Computed values

- Y2Te2Se (R-3m): DFT-HSE06 theoretical E_g 1.4 eV
- Sr2AgBr5 (C2/c): DFT-HSE06 theoretical E_g 3.6 eV
- Cs2AgAlF6 (Fm-3m): G0W0 with spin-orbit coupling theoretical E_g 7.5 eV
- Ta3ReS6Se2 (Imm2), -3% biaxial strain in the (010) plane: HSE06+D3(BJ) theoretical E_g 0.0 eV
- ZnZrF6 (R-3), +0.8% uniaxial strain along [0001]: DFT-HSE06 theoretical E_g 8.8 eV
- C6O3N6 (P21): DFT-HSE06 theoretical E_g 3.8 eV
- Tl3U2PuS6 (C2/m): DFT-HSE06 theoretical E_g 0.9 eV
- In2Al2SnTe4 (C2): r2SCAN+rVV10 theoretical E_g 1.5 eV
- Sr7PtGa16Te16Se16 (P2): HSEsol theoretical E_g 1.7 eV
- Bi3S3O2 (I4/mmm), +0.8% biaxial strain in the (001) plane: DSH theoretical E_g 0.8 eV
- HfTi4Ru (C2/m): DFT-r2SCAN theoretical E_g 0.0 eV
- Ru9Al (P-6m2), -1.5% biaxial strain in the (11-20) plane: rSCAN theoretical E_g 0.0 eV
- CaY2TiO6 (R3): GW (G0W0@HSE06) theoretical E_g 6.3 eV
- Ne (neon) (Fm-3m): PBE0-1/3 theoretical E_g 16.7 eV [lab value: Ne (Fm-3m): band gap = 21.58 eV (at an unstated temperature, by optical transmission, on a film)]
- MnNi15Sb4 (P4/mmm): DFT-r2SCAN theoretical E_g 0.0 eV
- In2GaSiS3 (P-3m1): HSE06+D3 theoretical E_g 1.6 eV
- CaScPuO6 (P-31c): DFT-HSE06 theoretical E_g 3.1 eV
- CaInAlGe2 (P3m1): r2SCAN+SOC theoretical E_g 0.0 eV
- BeCu2GeTe4 (I-4): DFT-PBEsol theoretical E_g 0.0 eV
- K3NiPd3O8 (C2/m): DFT-HSE06 theoretical E_g 2.2 eV
- VMo4 (R-3m): HSEsol+SOC theoretical E_g 0.0 eV
- C17H18N2O (P21): DFT-HSE06 theoretical E_g 5.0 eV
- Hf3ScAs2 (P-4m2): DFT-HSE06 theoretical E_g 0.0 eV
- Ba5Ga2Al3Sn (P-6m2): DFT-r2SCAN theoretical E_g 0.0 eV
- Ba2AuSb3 (Fmmm): DFT-HSE06 theoretical E_g 0.0 eV
- C10H11N3O2S (Cc): DFT-HSE06 theoretical E_g 4.2 eV
- RaPdBr6 (R-3m): DFT-HSE06 theoretical E_g 1.2 eV
- Ba4PdBi8 (Pmm2): r2SCAN+rVV10 theoretical E_g 0.0 eV
- RbAu(SO4)2 (C2/m): DFT-HSE06 theoretical E_g 3.0 eV
- Cs2Ag2PaTe4 (C2/m): DFT-HSE06 theoretical E_g 1.3 eV
- Cs3Er2I9 (P6_3/mmc): r2SCAN+rVV10 (remark: 4f levels left out) theoretical E_g 3.0 eV
- Ba(BF4)3 (P6_3/m): DFT-HSE06 theoretical E_g 0.0 eV